compound, space group, case, method, V/N [Å³/atom], experiment
cubic perovskite potassium manganese chloride, -, pressure: 1 GPa, hybrid DFT (HSE06), 24.9, -
CeMgPdSi2, I-4m2, -, DFT (r2SCAN), 18.7, -
Si3B3O9N, No. 155, -, DFT (r2SCAN), 20.7, -
cubic indium oxide, -, -, DFT (r2SCAN), 13.1, volume 12.94 Å³/atom (diffraction)
MgSbSe2Br, No. 12, -, DFT (PBEsol), 25.4, -
Y6RhTe2 (yttrium rhodium telluride), No. 189, -, r²SCAN+rVV10, 26.7, -
GdOCl, P4/nmm, +3% uniaxial strain along [001], DFT (r2SCAN), 17.7, -
K2N2Cl, No. 12, -, DFT (PBEsol), 23.0, -
TeSeO4, No. 86, -, r²SCAN+D4, 15.3, TeSeO4 (P1): volume 15.14 Å³/atom (diffraction)
LaMg2Ga4, Immm, -, DFT (r2SCAN), 21.9, -
Sc3CoPt intermetallic, No. 2, -, DFT (r2SCAN), 18.4, -
SrGa intermetallic, No. 62, -, DFT (r2SCAN), 31.3, -